optB88-vdW predicts that tetragonal VOsPt$_2$ (space group P4/mmm) (remark: doubtful: it includes the strain energy of another functional's geometry) has a formation energy from the elements of -0.29 eV atom⁻¹.
r²SCAN + spin-orbit coupling gives free carriers (electrons) in triclinic Sm$_3$AuO$_6$ (space group P-1) a Seebeck coefficient (1e+18 cm⁻³ doping, 600 K) of -699 μV/K, a Seebeck coefficient (1e+19 cm⁻³ doping, 600 K) of -500 μV/K, a Seebeck coefficient (1e+20 cm⁻³ doping, 600 K) of -303 μV/K and a Seebeck coefficient (1e+21 cm⁻³ doping, 600 K) of -111 μV/K.
r²SCAN predicts that LiGd2Ru (space group Fm-3m) has an Im ε$_{inter}$ at ħω = 3 eV of 12 and an Im ε$_{inter}$ at ħω = 5 eV of 7.7.
r²SCAN predicts that monoclinic Y$_2$PtO$_5$ (space group Cc) has a calculated direct band gap of 1.97 eV.
r²SCAN gives hexagonal NbPtZn (space group P-6m2) a density ρ of 12.73 g/cc, a mean nearest-neighbour distance of 2.610 angstrom, an a-axis lattice constant of 4.392 angstrom, a lattice parameter c of 2.759 angstrom and an average distance from the Pt site to its 11 nearest neighbors of 2.768 angstrom.
r²SCAN+rVV10 shifted to the HSE06 gap gives monoclinic C$_6$H$_5$O$_3$N (space group P2$_1$/m) a long-wavelength limit of the optical refractive index n$_∞$ of 1.81, an electronic part of the relative permittivity (ε$_{el}$) of 3.26, an index of refraction n for 589 nm light of 1.87, a zero-frequency electronic birefringence Δn(0) of 0.521, a birefringence at a wavelength of 589 nm of 0.603 and an Abbe number of 16.
AFQMC on the volume (with the RPA's size correction and r²SCAN's curve) predicts that scheelite-type zirconium orthogermanate has an AFQMC equilibrium volume of 10.39 Å³/atom and a bulk modulus from auxiliary-field quantum Monte Carlo of 240 GPa. When it is measured, the volume is 10.41 Å³/atom (diffraction) and the bulk modulus is 238 GPa.
r²SCAN gives a (1 0 -1)-oriented surface of monoclinic Sr$_2$CaTeO$_6$ (space group P2$_1$/c) (O-terminated, with O and O beneath) an O surface-atom displacement along the outward normal, referenced to the slab center of -0.32 angstrom.
r²SCANh predicts that monoclinic KGaSe$_2$ (space group C2/c) has a calculated smallest direct gap of 3.519 eV.
r²SCAN+rVV10 gives Cu (111) (Fm-3m) grown on ZnS (110) (F-43m), fit 3 a shortest interatomic distance across the interface of 2.26 angstrom and an interface dipole (ID) of 0.189 eV.
r²SCAN gives a (01-12)-oriented surface of rhombohedral Ag$_{16}$HfTa$_{14}$MoO$_{48}$ (space group R3) (remark: may be polar) a surface energy σ of 1.22 J/m2.
r²SCAN gives orthorhombic Ba$_6$Au$_3$F (space group Cmc2$_1$) a d$_{NN}$(Ba–F) of 2.64 angstrom and a d$_{NN}$(Ba–Au) of 3.28 angstrom.
r²SCAN + spin-orbit coupling gives holes in C12H12CdCl2N2O2 (space group P-1) a Seebeck coefficient (1e+18 cm⁻³ doping, 300 K) of 681 μV/K, a Seebeck coefficient (1e+19 cm⁻³ doping, 300 K) of 483 μV/K, a Seebeck coefficient (1e+20 cm⁻³ doping, 300 K) of 286 μV/K and a Seebeck coefficient (1e+21 cm⁻³ doping, 300 K) of 102 μV/K.
r²SCAN+DMFT at 600 K with a fixed double counting predicts that monoclinic Ta$_6$Co$_6$Si (space group Cm) has a relative DMFT spectral weight of the magnetic ions at the poorer gap edge (taken as 0 for no gap or a gap set by a wide band) of 0.00 %.
r²SCAN+rVV10 predicts that Th3P4-type Th$_3$Sb$_4$ has a Th 6d electron count per atom (filled states) of 2.7, a Th 5f electron count per atom (filled states) of 0.5, an occupied Th 5f band centre relative to the VBM of -1.31 eV, a Sb 5s electron count per atom (filled states) of 1.5, an occupied Sb 5s band centre relative to the VBM of -9.00 eV and a Sb 5p electron count per atom (filled states) of 3.5.
r²SCAN+rVV10 shifted to the HSE06 gap predicts that C15H16N4O4 (space group C2221) has a refractive index along the a axis at 589 nm of 2.07, a refractive index for 589 nm light polarised parallel to the b-axis of 1.90 and a c-axis refractive index at 589 nm of 2.12.